{"formula": "epsilon-FeO(OH)", "case": "T = 300 K", "xc": "r2SCAN+U", "ω at 50% κ_ph accumulation (100 nm grains) [1/cm]": 135, "ω at 90% κ_ph accumulation (100 nm grains) [1/cm]": 288}
{"formula": "Ti₆PtSe₂", "sg": "P6̄2m", "xc": "r²SCAN", "EFG V_zz (Se) [×10²¹ V/m²]": -2.43, "quadrupole asymmetry parameter for selenium": 0.00}
{"formula": "Ga₂₄Al₇SbN₃₂", "sg": "P1", "case": "treated as non-magnetic", "xc": "r2SCANh", "ΔH_f [eV atom⁻¹]": -0.81}
{"formula": "PtSiS", "sg": "Pca21", "xc": "r²SCAN", "K_0 [GPa]": 156}
{"formula": "Li₂MgGeO₄", "sg": "Pmn2₁", "xc": "r²SCAN", "root mean square displacement (RMSD) of Li along the crystallographic a axis at 298 K [angstrom]": 0.101, "RMS atomic displacement (Li, b axis, 298 K) [angstrom]": 0.097, "rms vibrational amplitude of lithium in the c direction at 298 K [angstrom]": 0.105, "root mean square displacement (RMSD) of Mg along the crystallographic a axis at 298 K [angstrom]": 0.074, "RMS atomic displacement (Mg, b axis, 298 K) [angstrom]": 0.085, "rms vibrational amplitude of magnesium in the c direction at 298 K [angstrom]": 0.088}
{"formula": "palmierite-type Ba₃V₂O₈", "case": "+1.5% strain applied along the [11̄00] axis", "lab value": "unstrained Ba3V2O8 (R-3m): band gap 3.8 eV (powder, diffuse reflectance)", "xc": "vdW-DF", "theoretical smallest valence-to-conduction band gap at the same k-point [eV]": 3.982}
{"formula": "Ba₃Y₂Cu₂PtO₁₀(001) surface", "sg": "C2/m", "case": "terminated by half a layer of O over O, from the bulk band edges", "xc": "r²SCAN", "surface IP [eV]": 5.12}
{"formula": "RaCu₂S₂", "sg": "I4/mmm", "xc": "HSE", "theoretical smallest direct band-gap energy E_g,dir [eV]": 1.67, "theoretical band gap with SOC [eV]": 1.65, "theoretical direct band gap with SOC [eV]": 1.65}
{"formula": "ScNiRhGa", "sg": "F4̄3m", "xc": "r²SCAN", "mass density [g/cc]": 8.03}
{"formula": "film of K₃Sb(0001) [P6₃/mmc] on K₃Bi(0001) [P6₃/mmc]", "xc": "r2SCAN+rVV10 with HSE06 band edges", "valence band offset ΔE_v (positive if lower in the substrate) [eV]": -0.384, "conduction band offset ΔE_c (positive if lower in the substrate) [eV]": 0.314}
{"formula": "KBr", "case": "Br migration by the vacancy mechanism, rock-salt, charge +1", "xc": "RPA+ on r2SCAN's orbitals", "migration barrier for a nearest-neighbor hop of 4.67 Å [eV]": 0.73}
{"formula": "ordered Rb₁.₅K₀.₅RhO₃", "sg": "C2/m", "xc": "HSE", "magnitude of the largest Rh magnetic moment within atomic spheres [μB]": 0.44, "magnitude of the largest O magnetic moment within atomic spheres [μB]": 0.19}
{"formula": "C15H15NO6S", "sg": "P-1", "xc": "r2SCAN+rVV10", "ΔE_hull [meV/atom]": 240, "energy of cohesion [eV atom⁻¹]": 4.93, "mass density [g/cc]": 1.53}
{"formula": "In₂Ti₂O₇", "sg": "C2/m", "case": "under biaxial strain of -2% in the (001) plane", "xc": "HSE", "theoretical energy gap [eV]": 4.90}
{"formula": "NiPd₆Pt", "sg": "P4/mmm", "xc": "r²SCAN", "theoretical band gap with SOC [eV]": 0.00}
{"formula": "Ga₂NP", "sg": "R3m", "xc": "GGA-PBEsol", "cell length a [angstrom]": 3.510, "cell length c [angstrom]": 17.49, "mass density [g/cc]": 4.924, "mean distance to the closest neighbouring atom [angstrom]": 2.064, "minimum first-shell coordination distance d_min of P [angstrom]": 2.252, "distance from phosphorus to the furthest atom in its first coordination sphere [angstrom]": 2.345}